Crystal	Symmetry	System	experiment	Method	Remark	Result
Co3Pt	Pmm2, #25	-	-	r2SCAN meta-GGA	-	formation energy per atom 0.0 eV atom⁻¹
CrVO3(AsO4)	P1, #1	-	-	r2SCAN meta-GGA	-	maximum atomic magnetic moment μ_max 1.65 Bohr magnetons; saturation magnetization 0.00 T; lowest energy among non-FM spin configurations, referenced to FM -2 meV per magnetic atom
alpha-MoB2	P6/mmm	at 20 GPa	MoB2 (P6/mmm) at ambient pressure: volume = 8.14 Å³/atom (diffraction)	DFT-LDA	-	V/N 8 Å³/atom
LuMg2SbO6	R3, #146	-	-	r2SCAN meta-GGA	-	electron effective mass m* 0.42 m₀
ordered Ge0.75Si0.25	P-4m2, #115	-	-	DFT (PBE)	-	V/N 23 Å³/atom
CaCl2-type calcium bromide	Pnnm, #58	-	density = 3.354 g/cm³ (C35), cohesive energy = 263.8 kcal/mol, or 3.813 eV per atom (298 K)	r2SCAN+rVV10	-	crystal density 3.44 g/cc; energy relative to the most stable decomposition products 6 meV per atom; E_coh per atom 4.02 eV atom⁻¹
PbAu2O2	C2/c, #15	-	-	r2SCAN meta-GGA	-	formation energy per atom -0.5 eV atom⁻¹
vacancy-ordered double perovskite Cs2TeBr6	Fm-3m	-	optical gap = 2.2 eV (optical)	r2SCAN+rVV10	-	calculated energy band gap 2.1 eV
PbCdTe2	R3m, #160	free-standing 2D crystal, 1 layer	-	PBE+D3(BJ)	-	cleavage energy Ecl 0.3 J/m^2
Sr2PtZnGe2	P-6m2, #187	-	-	r2SCAN+rVV10	-	crystal density 6.68 g/cc; energy relative to the most stable decomposition products 54 meV per atom; E_coh per atom 4.05 eV atom⁻¹; DOS(EF) 0.69 per eV per atom
AlSnO3	P-31m, #162	-	-	r2SCAN+rVV10	-	V/N 14 Å³/atom
Cu2In3Si6As9	P1, #1	-	-	HSE06 hybrid DFT	-	calculated energy band gap 1.2 eV
galenobismutite (PbBi2S4)	-	-	-	r2SCAN meta-GGA	-	optical dielectric constant 12.23; lowest zone-centre optical mode frequency 20 1/cm; highest zone-centre vibrational frequency including the LO shift 301 1/cm; mean polar phonon frequency 44 1/cm
CsCu3Se2	P-3m1, #164	-	-	r2SCAN meta-GGA	-	V/N 30 Å³/atom
NH4PBr4	P-1	-	-	r2SCAN+D4	-	magnetic moment 0.0 μB/atom
LaCo4Zn	P-6m2	-	-	r2SCAN meta-GGA	-	crystal density 8.16 g/cc; energy relative to the most stable decomposition products 132 meV per atom; E_coh per atom 4.04 eV atom⁻¹; DOS(EF) 0.84 per eV per atom
H2O	I41/amd	-	-	r2SCAN+rVV10	-	magnetic moment 0.0 μB/atom
PbTiO2S	P4mm, #99	-	-	DFT (PBEsol)	-	low-frequency dielectric constant 56
lanthanum nickel borocarbide	I4/mmm, #139	-	-	WC	doubtful: it includes the strain energy of another functional's geometry	formation energy per atom -0.5 eV atom⁻¹
CaMg5SbAs3	P3m1, #156	-	-	r2SCAN meta-GGA	-	crystal density 3.59 g/cc; energy relative to the most stable decomposition products 42 meV per atom; E_coh per atom 3.04 eV atom⁻¹
CsZnP	P63/mmc, #194	-	-	DD-RSH-CAM with spin-orbit coupling	-	calculated smallest vertical gap relative to the band gap Eg, both from DD-RSH-CAM 0.34 eV
SmPdSn	Pnma, #62	-	-	r2SCAN, harmonic	-	high-to-low edge ratio of the lowest-lying vibrational band gap at the r2SCAN level (1 if no gap opens) 1.12; maximum phonon frequency (r2SCAN) 187 1/cm; lowest zone-center optical phonon frequency from r2SCAN (imaginary modes shown as negative) 59 1/cm; mean vibration frequency of tin atoms with the r²SCAN meta-GGA 125 1/cm; RMS displacement of Sn along one axis at 298 K (r2SCAN) 0.088 Å; RMS displacement of Sn along one axis at 0 K (r2SCAN) 0.0373 Å
La4Ga9Ge	Amm2	-	-	DFT (PBEsol)	-	crystal density 6.89 g/cc; DOS(EF) 0.28 per eV per atom
BaNb2P2	I4/mmm, #139	-	-	r2SCAN meta-GGA	-	formation energy per atom -1.0 eV atom⁻¹